Simulation summary

Within r2SCAN+rVV10, Y4As3Te (space group #47) is found to have an imaginary part of the interband dielectric function at 0.5 eV of 3.9, an imaginary part of the interband dielectric function at 0.75 eV of 2.2, an imaginary part of the interband dielectric function at 1 eV of 1.2, an imaginary part of the interband dielectric function at 1.25 eV of 0.76, an imaginary part of the interband dielectric function at 1.5 eV of 2.5 and an imaginary part of the interband dielectric function at 2 eV of 5.7. Within r2SCAN+rVV10, vacancy-ordered double perovskite Rb2PdCl6 is found to have a V/N of 26.1 Å³ per atom. When Rb2PdCl6 (Fm-3m) is measured, the volume is 27.69 Å³/atom (diffraction).